Calculated properties

PdP3 in Im-3 by DFT-r2SCAN → calculated energy gap 0.00 eV
cubic Li2PtAl in F-43m, cubic by DFT-PBEsol → volume per atom 13.5 Å3/atom; vs experiment: volume 13.47 Å³/atom (diffraction)